First-principles data

r2SCAN+rVV10 predicts that Sc4HfSb5 (Immm) has a real part of the dielectric function at 633 nm of 9.8 and an imaginary part of the relative permittivity at 633 nm of 15.
r2SCAN+U ΔSCF, scaled to measurement gives Ca₄NF₅ (#71) (site: Ca1) an est. first 4f-to-5d transition energy of Ce(III) in absorption of 2.40 eV.
r2SCAN+rVV10 gives TaSi₂ (10-10) (P6₄22) grown on Ba₂ZnAs₂ (010) (Ibam) (remark: this method failed a lab check: work of separation) a separation work of 1.26 J/m².
r²SCAN predicts that Ho₂O₂(CN₂) (#164) (at a temperature of 600 K) has a phonon frequency below which 50% of the heat is carried for a grain size of 100 nm of 88 cm^-1 and a phonon frequency below which 90% of the heat is carried for a grain size of 100 nm of 186 cm^-1.
PBEsol predicts that Zr6C3O2 (C2/m) has a ΔE_f of -1.6 eV/atom.
rev-vdW-DF2 predicts that C₆NH₆Br₃ (#11) (under biaxial strain of -3% in the (001) plane) has an atomic volume of 13 Å³ per atom. As measured, unstrained C6NH6Br3 (P21/m) has a volume of 14.00 Å³/atom (133 K, diffraction).
HSE06 gives YGaSiGe (P4/mmm) (1 + 1 superlattice) an electronic density of states near the Fermi level (within about 0.4 eV) of 0.338 states/eV per atom.
r2SCAN+rVV10 predicts that RuAl2 (Fddd) has a theoretical E_gap of 0.2 eV. When it is measured, the band gap is 0.3 eV (polycrystal, 95% dense, Arrhenius fit of resistivity above 500 K).
B3LYP predicts that CsCuZrS3 (Cmcm) has a theoretical minimum direct energy gap of 2.00 eV. As measured, it has a band gap of 1.42 eV (diffuse reflectance).
r²SCAN gives the (001) Ca₂ScRuO₆ surface (#14) (remark: may be polar) a surface energy γ of 1.4 J/m².
HSE06 gives the (001) Ba₂SnTe₃ surface (#15) (13.6 Å slab) a surface energy γ of 0.3 J/m².
TM gives a neutral silver vacancy defect (v_Ag) in Ag₄BiSb (#216) (supercell size: 24 atoms) an electronic density of states near the Fermi level (within about 0.4 eV) of 0.410 states/eV per atom.